Calculated properties

AlBP2 in #160 was studied in GGA-PBEsol, where its volume per atom equals 16 Å³/atom. B2 YZn was studied in GGA-PBE, where its volume per atom equals 22 Å³/atom. As measured, YZn (Pm-3m) has a volume of 22.56 Å³/atom (diffraction). Within r²SCAN+rVV10, Br4CsH2Rb in #12 is found to have a volume per atom of 35 Å³/atom. Al5C3N in #194 was studied in GGA-PBE, where its volume per atom equals 11 Å³/atom. Experimentally, Al5C3N (P63mc) has a volume of 11.22 Å³/atom (diffraction). Within MACE-MPA-0 (machine-learned potential), GeO8Sn3 in #12 (-4.5% axial strain in the [100] direction) is found to have a volume per atom of 12 Å³/atom. Cd2Mg6Pd in #189 was studied in r2SCAN meta-GGA, where its volume per atom equals 20 Å³/atom. Within r2SCAN meta-GGA, Li5NaSn2 in #122 is found to have a volume per atom of 20 Å³/atom. HKSe in #99 was studied in r²SCAN+rVV10, where its volume per atom equals 23 Å³/atom. K2Pb2O3 in I213 was studied in r2SCAN meta-GGA, where its volume per atom equals 22 Å³/atom. In the lab, it shows a volume of 21.31 Å³/atom (diffraction). IrSbSe in #29 was studied in r2SCAN meta-GGA, where its volume per atom equals 20 Å³/atom. Within r²SCAN+U, F4NiPb in #15 is found to have a volume per atom of 13 Å³/atom. Cl6K2Ni in #164 was studied in r²SCAN+rVV10, where its volume per atom equals 24 Å³/atom. Ca2H2Te3 in #166 was studied in r²SCAN+rVV10, where its volume per atom equals 28 Å³/atom. Within r2SCAN meta-GGA, CsO2RbZn in #46 is found to have a volume per atom of 21 Å³/atom. Within r2SCAN meta-GGA, reidite (ZrSiO4) in I41/a is found to have a volume per atom of 10 Å³/atom. When it is measured, the volume is 10.09 Å³/atom (diffraction). AuZr in #221 was studied in GGA-PBEsol, where its volume per atom equals 19 Å³/atom. Within r2SCAN meta-GGA, B2C2Mg in #60 is found to have a volume per atom of 9 Å³/atom. Within r2SCAN meta-GGA, perovskite KVF3 in Pm-3m (remark: not the ground state) is found to have a volume per atom of 14 Å³/atom. Experiment gives KVF3 (Pm-3m) a volume of 14.10 Å³/atom (diffraction). BiTiZr in #139 was studied in r2SCAN meta-GGA, where its volume per atom equals 22 Å³/atom. Within r2SCAN meta-GGA, GaIn2N4Sc in #166 is found to have a volume per atom of 12 Å³/atom. InNaSe2 in #166 was studied in GGA-PBEsol, where its volume per atom equals 24 Å³/atom. Experiment gives InNaSe2 (R-3m) a volume of 23.79 Å³/atom (diffraction). Within HSE06 hybrid DFT, GaAlTeO6 in P42nm is found to have a volume per atom of 10 Å³/atom. Nb2SW7 in #129 was studied in r²SCAN+rVV10, where its volume per atom equals 16 Å³/atom. Ba3NiO4 in #167 was studied in r²SCAN+U, where its volume per atom equals 18 Å³/atom. Within r²SCAN+rVV10, Br4GeP4 in #216 is found to have a volume per atom of 35 Å³/atom. vanadium aluminum carbide MAX phase in #194 (3 GPa) was studied in GGA-PBEsol, where its volume per atom equals 12 Å³/atom. Within r2SCAN meta-GGA, Ag2K2Se4Sn in #72 is found to have a volume per atom of 28 Å³/atom. Experiment gives Ag2K2Se4Sn (P2/c) a volume of 27.74 Å³/atom (diffraction). Within GGA-PBEsol, NbTa in #221 is found to have a volume per atom of 18 Å³/atom. Within r²SCAN+rVV10, SrGa2Se4 in I422 is found to have a volume per atom of 26 Å³/atom. Li2N in #225 was studied in r2SCAN meta-GGA, where its volume per atom equals 9 Å³/atom. H6Li3Pt in #167 was studied in r2SCAN meta-GGA, where its volume per atom equals 9 Å³/atom. C6ClKNa in #160 was studied in r²SCAN+rVV10, where its volume per atom equals 15 Å³/atom.